DFT results

PBEsol+SOC gives Sn2AgZr (P4/nmm) a plasma frequency of 3.9 eV, an rms Fermi velocity of 0.49 ×10⁶ m/s, a D(E_F) including both spins of 0.50 per eV per atom, a dimensionless electron–phonon coupling (EPC) strength λ of 0.39, a λ_tr of 0.39 and a phonon energy at 50% of the integrated transport EPC strength λ_tr of 16 meV.

r2SCAN+SOC gives holes in CdC2O4 (P21/c) a 300 K Seebeck coefficient when doped to 1e+18 carriers per cubic centimeter of 730 uV/K, a 300 K Seebeck coefficient when doped to 1e+19 carriers per cubic centimeter of 531 uV/K, a 300 K Seebeck coefficient when doped to 1e+20 carriers per cubic centimeter of 334 uV/K and a 300 K Seebeck coefficient when doped to 1e+21 carriers per cubic centimeter of 141 uV/K.

Measurements on Bi2Se3 (R-3m) find a hole mass of 0.24 m_e (in the basal plane, magneto-transport) and a hole mass of 0.25 m_e (cyclotron mass, B perpendicular to c). r2SCAN+rVV10 gives Bi2Se3 (P-3m1) a m* of holes parallel to the (001) plane of 0.47 mₑ and a m_h* (∥ c) of 0.58 mₑ.

r2SCAN predicts that Ru2TiSc (Fm-3m) has an avg. Bader charge (Sc) of 1.48 e, an avg. Bader charge (Ti) of 1.40 e and an avg. Bader charge (Ru) of -1.44 e.

r2SCAN shifted to the HSE06 gap predicts that Na2CuCO7S (P2_1/m) has a n(0) of 1.56, an electronic part of the relative permittivity (ε_el) of 2.44, an index of refraction n for 589 nm light of 1.58, a long-wavelength Δn of 0.178, a birefringence Δn at 589 nm of 0.200 and an Abbe coefficient of 43.

r2SCAN+rVV10 with HSE06 band edges gives P-4m2 Ga2AsP(100) [zincblende (110)] on F-43m AlAs(110) (remark: not checked against measurements) a valence band offset ΔE_v (positive if lower in AlAs) of 0.41 eV and a conduction band offset ΔE_c (positive if lower in AlAs) of 0.19 eV.

r2SCAN gives MgTaCoIr (F-43m) a total magnetic moment per atom of 0.00 Bohr magnetons per atom.

r2SCAN gives Au2PdSr (R-3m) an avg. Bader charge (Sr) of 1.41 e, an avg. Bader charge (Pd) of -0.33 e and an avg. Bader charge (Au) of -0.54 e.

r2SCAN+rVV10 gives C14H17NO2 (P21) a volume per atom of 8.5 Å^3/atom.

r2SCAN gives Al4Mg (Immm) a maximum ρλ over the transport axes of 6.94 ×10⁻¹⁶ Ω m².

r2SCAN gives lanarkite-type Pb2O5Se an elastic constant C44 of 6.7 GPa, an elastic constant C55 of 23.3 GPa, an elastic constant C66 of 13.2 GPa, an elastic constant C15 of 7.2 GPa, an elastic constant C25 of 4.1 GPa and an elastic constant C35 of -15.7 GPa.

HSE06 gives nickel incorporated on the tungsten sublattice (Ni_W) in tungstenite (WS2) (P6_3/mmc) a zero-phonon line for electron capture in charge state 0 of 0.92 eV, a Franck-Condon shift d_FC for capture of an electron by a center of charge 0 of 0.08 eV, an emission maximum assuming radiative electron capture by a center of charge 0 of 0.85 eV and a luminescence band width at room temperature for capture of an electron by the defect with charge 0 of 0.15 eV.

r2SCAN gives Zn2CuY (Cmcm) a maximum ρλ over the transport axes of 17.7 ×10⁻¹⁶ Ω m².

WC gives Ta2W3V4 (P-3m1) a computed electronic band gap of 0.00 eV.

r2SCAN+rVV10 predicts that C30H40Br2O2S2 (P-1) has a V_zz(O) of 17.3 ×10²¹ V/m², a η_Q(O) of 0.74, an absolute value of the nuclear quadrupole coupling constant of oxygen of 10.7 MHz, a highest pure quadrupole resonance frequency of oxygen of 2.95 MHz, a V_zz(S) of 16.1 ×10²¹ V/m² and a η_Q(S) of 0.62.

PBEsol gives Ti2V3CN4 (P-6m2) a lowest optical-branch frequency at the BZ center (negative for an imaginary mode) of 110.5 cm⁻¹.

MACE-MPA-0 (machine-learned potential) predicts that CuAl2-type Mo2B (ε_biax = +3% in the (100) plane, all other strains zero) has an E_strain of 40.17 meV atom⁻¹ and a direction-averaged in-plane stress σ_ip (positive for tension) of 15.88 GPa.

r2SCAN gives Al2Y3 (P4/mbm) an Y 4d partial density of states at the Fermi level per eV per Y atom of 0.91 and an Al 3p partial density of states at the Fermi level per eV per Al atom of 0.49.

MS-B86bl predicts that the (110) surface plane of PdPtMgGe (F-43m) (6.6 Å thick film) (remark: doubtful) has a density of states within about 0.2 eV of the Fermi energy of 0.519 states/eV per atom.

r2SCAN gives Na2ZnSe2 (Ibam) a volume per atom of 23.6 Å^3/atom.

r2SCAN predicts that Sn3PdIr2La3 (P-62m) has an electronic density of states N(E_F) with SO coupling of 0.42 per eV per atom.

PBEsol+DMFT predicts that Ni3AuSn2 (P6/mmm) (on the lattice of Ni3InSn2) has a computed electronic band gap of 0.00 eV.

HSE06 gives Hg2SnSiP4 (I-4) an electronic part of the relative permittivity (ε_el) of 11.7, a refractive index n of 3.42, an optical birefringence of 0.036, an electronic zero-frequency reflectivity R(0) of 0.299 and an electronic contribution to the polarizability of 34.6 Å³ per formula unit.

r2SCAN gives CuPt2Zr (P4/mmm) a CIE L* of 78, a colour parameter a* of -4, a color parameter b* of 4 and a CIELAB chroma of 6.

r2SCAN predicts that the (100) surface plane of Pt4La4Sr (I4/m) (19.1 Å thick film) has a density of states within about 0.2 eV of the Fermi energy of 0.625 states/eV per atom.

r2SCAN+SOC gives Mn2SbAs (P-6m2) a MCA constant of -0.54 MJ/m³, an anisotropy energy E_ani of -0.13 meV per magnetic atom and a total spin magnetisation (μ₀M_spin) of 1.11 T.

r2SCAN gives SnZnCo (Pnma) a Co 3d partial density of states at the Fermi level per eV per Co atom of 1.08, a Zn 3d partial density of states at the Fermi level per eV per Zn atom of 0.014, a Sn 5s partial density of states at the Fermi level per eV per Sn atom of 0.039 and a Sn 5p partial density of states at the Fermi level per eV per Sn atom of 0.34.

OFR2 predicts that Al6AuSr (P4/mmm) has a total magnetic moment per atom of 0.00 Bohr magnetons per atom.

r2SCAN gives Sr2CN2F2 (P-3m1) a specific heat at constant volume at 298 K of 0.543 J/(g K).

r2SCAN gives Y2PdGa6 (Fm-3m) an Y 4d orbital occupancy per atom of 2.2, an yttrium 4d band centre (filled states only, Fermi level at zero) of -2.76 eV, a Pd 4d orbital occupancy per atom of 9.2, a palladium 4d band centre (filled states only, Fermi level at zero) of -4.27 eV, a Ga 4s orbital occupancy per atom of 1.0 and a gallium 4s band centre (filled states only, Fermi level at zero) of -6.88 eV.

HSE06 predicts that tantalum incorporated on the zirconium site (Ta_Zr) in Zr16.67Si16.67O66.67 glass (remark: this method failed its lab check; a learned potential made the glass) has a standard deviation of the (+1/0) charge transition level above the VBM across sites of 0.16 eV and a standard deviation of the (0/-1) charge transition level above the VBM across sites of 0.19 eV.

r2SCAN+rVV10 predicts that Rb2PtCl4F2 (I4/mmm) has an average electron effective mass of 0.87 mₑ.